First-principles data

- Ba3CdTa2O9 (P-3m1), Ni on Ta's site: r²SCAN with HSE06 band edges (1+/2+) double donor level below the conduction band 4.97 eV, (1-/1+) transition level above the valence band 1.20 eV, (1-/1+) transition level below the conduction band 3.90 eV, (2-/1-) double acceptor level above the valence band 2.51 eV, (2-/1-) double acceptor level below the conduction band 2.59 eV
- tetragonal Y₅RuAu₄ (P4/mmm): r²SCAN small-sphere absorption in water over the 400–700 nm range 27 μm²/μm³, small-sphere absorption in water over the 700–1350 nm range 7.5 μm²/μm³
- monoclinic Cu₂Au₈Al (C2/m): r²SCAN formation enthalpy -0.09 eV atom⁻¹
- cubic ordered Mg₀.₇₅Zn₀.₂₅Te (P4̄3m), 300 K: r²SCAN+rVV10 frequency ω at which the normalized cumulative κL reaches 50% 34 cm^-1, frequency ω at which the normalized cumulative κL reaches 90% 72 cm^-1
- orthorhombic Cs₂Zn₃O₄ (Ibam): r²SCAN mean vibrational wavenumber of the Cs sublattice 75 cm^-1, mean vibrational wavenumber of the Zn sublattice 180 cm^-1, mean vibrational wavenumber of the O sublattice 369 cm^-1
- monoclinic Ca₂Au₂InAl₃ (Cm), (001) face, Ca-terminated, with Au beneath: r²SCAN workfunction 2.76 eV
- Si₀.₆₅Y₀.₂₇Al₀.₀₈O₁.₈₂₅ glass: r²SCAN+rVV10 (remark: a learned potential made the glass) dens. 3.18 g/cm^3
- orthorhombic Ba₂OSe (Pmn2₁), vacant O site: r²SCAN+rVV10 with HSE06 band edges (remark: further charges may be stable) zero-phonon line energy E_ZPL for capture of an electron by the defect with charge +2 1.66 eV, reorganization energy for electron capture by the q = +2 defect 0.54 eV, ⟨ħω⟩ (e⁻ capture, initial q = +2) 21 meV, HR factor S, lower limit (e⁻ capture, charge state +2) 26.4, peak emission energy Eem for electron capture at charge +2 (if radiative) 1.12 eV
- monoclinic KMo₂O₂Cl₇ (C2/c): r²SCAN+U+rVV10 saturation magnetization 0.078 T
- Ca2Ni3PdAs4 (P-4m2): r²SCAN ε2^inter(3 eV) 8.1, ε2^inter(5 eV) 7.3
- NbRh on AlN(0001): r²SCAN with HSE06 band edges (remark: this method failed its lab check) ΦBn 2.87 eV, ΦBp 2.73 eV
- trigonal BaCaFe₄O₈ (P3̄1m): r²SCAN+U nearest-neighbour bond length d(Fe–O) 1.85 angstrom, nearest-neighbour bond length d(Ca–O) 2.35 angstrom, nearest-neighbour bond length d(Ba–O) 2.95 angstrom
- Ca3Al2O6 (I4/mmm), (101) surface, ending in AlO over O, from the bulk band edges: r²SCAN surface ionization energy 4.72 eV
- trigonal GaAlAsSb (P3m1): r²SCAN electron band mass 0.16 mₑ
- rhombohedral Sc₃SbTe₂ (R3̄m), spin-orbit: if heavy: Ziman's formula (on r²SCAN's electron-phonon coupling, with PBEsol's spin-orbit correction) temperature coefficient of the phonon-limited resistivity at 300 K (r2SCAN, with any spin-orbit correction) 0.363 % per K
- rhombohedral SrMgPd₂Ga₄ (R3̄m): r²SCAN ε2^inter(0.5 eV) 37, ε2^inter(0.75 eV) 29, ε2^inter(1 eV) 32, ε2^inter(1.25 eV) 16, ε2^inter(1.5 eV) 12, ε2^inter(2 eV) 12
- tetragonal Hf₄PtGe (P4/mcc): r²SCAN ε2^inter(0.5 eV) 80, ε2^inter(0.75 eV) 53, ε2^inter(1 eV) 36, ε2^inter(1.25 eV) 28, ε2^inter(1.5 eV) 20, ε2^inter(2 eV) 19
- trigonal Ta₃MoGe₂C₂ (P3m1): PBEsol lowest zone-center optical phonon frequency (negative if imaginary) 80.60 cm^-1, e-ph resistivity at 300 K (I ∥ ab) 21.99 μΩ-cm, c-axis electron-phonon resistivity at 300 K 33.23 μΩ-cm, electron-phonon mass enhancement parameter λ 0.537, mean free path of electrons at 300 K 5.546 nm
- TaO(PO4) (Cc): r²SCAN elastic modulus c46 -3.4 GPa
- tetragonal AgCuZnSiTe₄ (I4̄), vacant Cu site: r²SCAN+rVV10 with HSE06 band edges (1-/0) acceptor level above the valence band 0.04 eV, (1-/0) acceptor level below the conduction band 0.94 eV
- orthorhombic TaFeSi (Pnma), (100) face, film thickness 9.2 Å: PBEsol electronic density of states near the Fermi level (within about 0.2 eV) 0.814 states/eV per atom, electron spin polarization in an energy window around EF -11.82 %, largest local magnetic moment (spin contribution) 1.133 Bohr magnetons
- triclinic Fe₂V₃Sb(PO₄)₆ (P1): r²SCAN+U elastic modulus c24 -1.3 GPa, elastic modulus c25 12.9 GPa, elastic modulus c26 1.5 GPa, elastic modulus c34 2.1 GPa, elastic modulus c35 11.9 GPa, elastic modulus c36 -2.5 GPa
- YHIBr (R3m): r²SCAN+rVV10 formation enthalpy -1.57 eV atom⁻¹
- Ag5Al2 (P-1): r²SCAN mean net atomic charge of Ag from Bader analysis -0.40 e, mean net atomic charge of Al from Bader analysis 0.99 e
- monoclinic Y₄SnTe₄ (C2/m), 300 K: r²SCAN+rVV10 cubic anharmonic force as a percentage of the harmonic force at classical thermal displacements 18, 100 × τ_4ph⁻¹/τ_total⁻¹ for heat-carrying modes 7, percentage of κ_lat carried by phonon coherences 2
- tetragonal indium vanadate (I4̄), (100) face: r²SCAN+rVV10 specific surface energy 0.34 J/m²
- Sr-terminated SrHfO₃(101) (orthorhombic perovskite type) with a CoAl(110) overlayer: r²SCAN+rVV10 (remark: this method failed a lab check: a work of adhesion's change between two substrates) work of separation 1.42 J/m², interfacial work of adhesion (bounded above by 2γ of the metal) 1.42 J/m², Young's contact angle 118 °
- triclinic VPS₄ (P1̄): r²SCAN+rVV10 formation energy relative to the convex hull 19 meV atom⁻¹, cohesive energy 4.12 eV atom⁻¹, mass per unit volume 2.88 g/cm^3
- Mg2Ge2As3P (C2): PBEsol bulk elastic modulus 59 GPa
- A15 V₃Au (Pm3̄n), -0.8% equibiaxial strain in (110): HSE06 volume per atom 13.9 A^3/atom; vs experiment: unstrained V3Au (Pm-3m): volume = 15.57 Å³/atom (diffraction)
- rhombohedral HgP (R3̄m): HSE06 computed electronic band gap 0.16 eV
- ilmenite-type magnesium metastannate (R3̄), O self-interstitial: r²SCAN with HSE06 band edges zero-phonon line (ZPL) for hole capture at q = -2 3.24 eV, relaxation energy for hole capture in charge state -2 1.37 eV, average vibrational quantum for hole capture by a center of charge -2 40 meV, lower bound on the Huang–Rhys factor S for hole capture in charge state -2 34.2, classical activation energy for non-radiative capture of a hole by the defect with charge -2 0.64 eV, free-to-bound emission peak (radiative hole capture, initial q = -2) 1.87 eV